- V2CoO4 (Fd-3m, Z = 8, 280 K, neutron powder diffraction): unit cell volume (lab-measured) 592.7 Å³
- Na2GeO3 (Cmc21, Z = 4, diffraction): unit cell volume (lab-measured) 332 Å³
- MgF2 (P42/mnm, 6 atoms per cell, diffraction): unit cell volume (lab-measured) 64.41 Å³
- UB4 (D1e, P4/mbm, 20 atoms per cell): unit cell volume (lab-measured) 199.5 Å³
- BaCl2 (hexagonal, P-62m, 9 atoms per cell): unit cell volume (lab-measured) 266.5 Å³
- HfS2 (C6, P-3m1, 3 atoms per cell): unit cell volume (lab-measured) 66.8 Å³
- Zn4B6SO12 (I-43m, 46 atoms per cell, 60 K, diffraction): unit cell volume (lab-measured) 445 Å³
- SiC (2H, P63mc, Z = 2, 300 K): unit cell volume (lab-measured) 41.4 Å³
- Ge3Pb5O11 (P3, 57 atoms per cell, 298 K, diffraction): unit cell volume (lab-measured) 966.2 Å³
- CrBPbO4 (Pnma, Z = 4, diffraction): unit cell volume (lab-measured) 336 Å³
- LaFeO3 (Pnma, 20 atoms per cell, powder XRD): unit cell volume (lab-measured) 242.6 Å³
- Nb3Ge (Pm-3n, 8 atoms per cell, powder, X-ray diffraction): unit cell volume (lab-measured) 136.1 Å³
- YNiGe3 (orthorhombic SmNiGe3-type, Cmmm, Z = 4, 300 K, Cmmm setting, powder x-ray diffraction with Si reference): unit cell volume (lab-measured) 354.4 Å³
- MgGeO3 (ilmenite type, R-3, hexagonal axes, 30 atoms per cell, high-pressure phase): unit cell volume (lab-measured) 289.4 Å³
- Co3O4 (Fd-3m, Z = 8, 301 K, diffraction): unit cell volume (lab-measured) 527.9 Å³
- Ca5(AsO4)3F (svabite, P63/m, 42 atoms per cell, single crystal, natural crystal, V-bearing, As:V about 94:6, single-crystal X-ray diffraction): unit cell volume (lab-measured) 576 Å³
- HgAl2Te4 (defect chalcopyrite, I-4, 14 atoms per cell, 298 K, structure assignment marked uncertain): unit cell volume (lab-measured) 436.5 Å³
- CuCl (wurtzite, P63mc, 4 atoms per cell, high-temperature phase): unit cell volume (lab-measured) 85 Å³
- ZnS (zincblende, F-43m, Z = 4): unit cell volume (lab-measured) 157.9 Å³
- C10H16O5 (P1, 31 atoms per cell, 200 K, diffraction): unit cell volume (lab-measured) 266.4 Å³
- Y2Ni7 (R-3m, hexagonal axes, Z = 6, polycrystal, powder XRD): unit cell volume (lab-measured) 764.2 Å³
- LaMnO3 (Pnma, Z = 4, 298 K, diffraction): unit cell volume (lab-measured) 244.8 Å³
- CeRhSi3 (I4mm, 10 atoms per cell): unit cell volume (lab-measured) 175.7 Å³
- Nd3InN (Pm-3m, 5 atoms per cell, X-ray powder diffraction): unit cell volume (lab-measured) 123.5 Å³